| Crystal | System | Method | Band gap by G0W0 from r2SCAN [eV] | Least direct gap within one spin by G0W0 from r2SCAN [eV] | Splitting of the conduction edge between the spins by G0W0 from r2SCAN [eV] | Splitting of the valence edge between the spins by G0W0 from r2SCAN [eV] | expt. |
|---|---|---|---|---|---|---|---|
| ilmenite-type NiMnO3 | start: r²SCAN | G0W0@r²SCAN | 2.42 | 2.48 | 0.11 | 0.29 | NiMnO3 (rhombohedral, R-3): band gap 2.2 eV (nanostructure, UV-visible absorption) |